Calculated properties

According to r2SCAN meta-GGA, rhombohedral Na4SrSi3O9 [No. 155] has an effective mass of electrons of 0.48 m_e.
According to r2SCAN meta-GGA, tetragonal La2Pt4Sn3Bi [No. 115] has a magnitude of CQ(Bi) of 286 MHz and a highest NQR transition frequency for Bi of 47.7 MHz.
At the r2SCAN+U level, monoclinic Ac2NiScO6 [No. 12] shows an Ac 5f PDOS per atom integrated over occupied states of 0.4, a centroid of the occupied Ac 5f PDOS (E_VBM = 0) of -2.33 eV, an O 2p PDOS per atom integrated over occupied states of 4.8 and a centroid of the occupied O 2p PDOS (E_VBM = 0) of -2.32 eV.
According to r2SCAN+rVV10, the Na(110)/Mo2C(101) interface has a W_sep of 1.43 J/m^2, an effective work of adhesion min(W_sep, 2γ_metal) of 0.526 J/m^2, a Young–Dupré contact angle of 0 deg and an interfacial separation of 1.90 Å.
At the r2SCAN+rVV10 level, monoclinic La4SiSbSe2 [No. 10] shows a wavelength of the reflectance dip of 620 nm and a reflectivity at the dip wavelength of 29 %.
At the HSE06+SOC level, valence-band holes in tetragonal BaMg2Hf2O7 [No. 139] shows a Seebeck coefficient S at T = 900 K and doping concentration 1e+18 cm⁻³ of 757 μV K⁻¹, a Seebeck coefficient S at T = 900 K and doping concentration 1e+19 cm⁻³ of 559 μV K⁻¹, a Seebeck coefficient S at T = 900 K and doping concentration 1e+20 cm⁻³ of 361 μV K⁻¹ and a Seebeck coefficient S at T = 900 K and doping concentration 1e+21 cm⁻³ of 166 μV K⁻¹.
At the r2SCAN meta-GGA level, hexagonal Nb2Fe3Rh [No. 194] shows a net magnetic moment μ of 0.0 μ_B/atom.
According to HSE06 hybrid DFT, BeSiN2 [P-4m2] has a HSE06 minimum same-k energy spacing from the lowest conduction band to the next near the conduction band minimum (up to 5 eV) of 0.01 eV.
At the HSE06 hybrid DFT level, orthorhombic Na2RuH6 [No. 63] shows a calculated energy band gap of 1.7 eV.
At the r2SCAN+rVV10 with HSE06 band edges level, hexagonal NbN(10-10) on HfSe3(001) (remark: this method failed a lab check: a barrier's change between two metals on one substrate) shows an electron Schottky barrier of 0.41 eV and a hole Schottky barrier of 0.42 eV.
According to r2SCAN+rVV10, orthorhombic Ag2InSbO6 [No. 48] has a calculated Eg (direct) of 0.26 eV.
According to r2SCAN+SOC, Ti5VMn6 [Immm] has a μ_orb of V (spins ∥ c) of -0.022 μB and an orbital magnetic moment of vanadium with spins along the b axis of -0.022 μB.
According to r2SCAN meta-GGA, orthorhombic Y2O2S [No. 71] has an Y 4d PDOS per atom integrated over occupied states of 1.3, a centroid of the occupied Y 4d PDOS (E_VBM = 0) of -2.93 eV, an O 2p PDOS per atom integrated over occupied states of 4.9, a centroid of the occupied O 2p PDOS (E_VBM = 0) of -2.84 eV, a S 3p PDOS per atom integrated over occupied states of 4.9 and a centroid of the occupied S 3p PDOS (E_VBM = 0) of -1.30 eV.
At the AM05 level, cubic VMo2Mn [No. 216] shows a V/N of 13 Å3/atom.
According to r2SCAN meta-GGA, Co3Te4 [C2/m] has a D(EF) of 0.34 per eV per atom.
According to r2SCAN meta-GGA, TiW2AlC2 [P63/mmc] has a formation enthalpy of -0.4 eV/atom.
At the r2SCAN+rVV10 level, triclinic UC10O2N2H10Cl4 [No. 2] shows an electron effective mass at 3° from the b axis of 4.4 m_e, an effective electron mass at 21° to the [101] direction of 8.6 m_e and a me* at 13° from the (100) plane normal of 14 m_e.
According to r2SCAN meta-GGA, Y2CSe [R3m] (at 300 K) has a median free path of the heat carriers of 26 nm, a thermal-conductivity-weighted median phonon group velocity of 3.0 km/s and a median lifetime of heat-carrying phonons of 8.9 ps.
At the r2SCAN+U level, tetragonal GaMoO4 [No. 109] shows a mean combined spin moment of each Mo atom and the polarization it induces of 1 μB.
According to r2SCAN+rVV10, tetragonal SmSbTe [No. 129] has an electronic density of states N(EF) with SO coupling of 0.17 per eV per atom.
According to r2SCAN+rVV10, monoclinic C4H8N2OS [No. 14] has a V/N of 9 Å3/atom. Measurements on it find a volume of 10.29 Å³/atom (298 K, diffraction).
At the r2SCAN meta-GGA level, tetragonal Ca2Pt3CuAl4 [No. 115] shows a resistivity × MFP, worst axis of 27.9 ×10⁻¹⁶ Ω m².
At the r2SCAN meta-GGA level, Pt4Ge [I41/amd] shows a V/N of 16 Å3/atom.
At the r2SCAN meta-GGA level, trigonal BaGaIO6 [No. 149] shows a calculated energy band gap of 3.3 eV.
At the r2SCAN+rVV10 level, Rb4OI2 [I4/mmm] shows an average Bader volume per Rb atom of 29.4 Å3, an average Bader volume per O atom of 20.4 Å3 and an average Bader volume per I atom of 62.5 Å3.
According to r2SCAN+U+rVV10, monoclinic NaSrFe2Cl8 [No. 12] has a Fe 3d PDOS per atom integrated over occupied states of 5.9, a Fe 3d-band center vs. EF (occupied states) of -5.57 eV, a Cl 3p PDOS per atom integrated over occupied states of 5.6 and a Cl 3p-band center vs. EF (occupied states) of -2.95 eV.
According to r2SCAN+U, orthorhombic BaFe2O4 [No. 36] has an electron DOS mass mde of 23 m_e, an effective DOS Nc (T = 300 K) of 2.8e+21 cm⁻³, an energy difference from the first conduction band to the next with the same spin of 0.00 eV, a hole effective mass mp* of 12 m_e, a hole density-of-states effective mass of 18 m_e and an effective DOS Nv (T = 300 K) of 1.9e+21 cm⁻³.
According to r2SCAN meta-GGA, Sc2TaCo9 [R-3m] has a D(EF) of 1.10 per eV per atom.
According to r2SCAN meta-GGA, V6NiSb [Pm-3] has a formation enthalpy of -0.1 eV/atom.
According to r2SCAN meta-GGA, orthorhombic Li2GeO3 [No. 36] (temperature: 600 K) has a phonon thermal conductivity of 6.0 W/m·K, an isotopically pure lattice thermal conductivity of 6.0 W/m·K, a phonon thermal conductivity κph in grains of size 100 nm of 4.5 W/m·K, a lattice contribution to the thermal diffusivity of 1.7 mm²/s, a volumetric heat capacity at constant volume of 3.55 MJ/(m³ K) and a heat-capacity-weighted anharmonic linewidth (% of frequency) of 3.7.
At the r2SCAN meta-GGA level, orthorhombic HfGa [No. 57] shows an unscreened Drude plasma frequency ħω_p of 2.33 eV, a lowest unscreened intraband plasma energy over electric-field directions of 1.21 eV, a lowest plasmon energy of 16.87 eV, a solar absorptivity of the opaque material of 45 %, a luminous transmittance of a 10 nm thick film of 24 % and an energy width ΔE of the hyperbolic window of 0.00 eV.
According to PBEsol+D3(BJ), tetragonal U2Cu4P5 [No. 139] has a V/N of 14 Å3/atom.